formula	symmetry	functional	atomic volume [Å³/atom]	expt.
Mg2IrRhZn4	Amm2	PBEsol	16.0	-
C10H10O2S2	C2/c	r2SCAN+D3(BJ)	10.2	volume 10.54 Å³/atom (153 K, diffraction)
rhombohedral Rb₄CdAs₂	R3̄m, rhombohedral	HSE06	43.8	-
cubic Cs₂NaGaH₆	Fm3̄m, cubic	PBEsol	15.1	-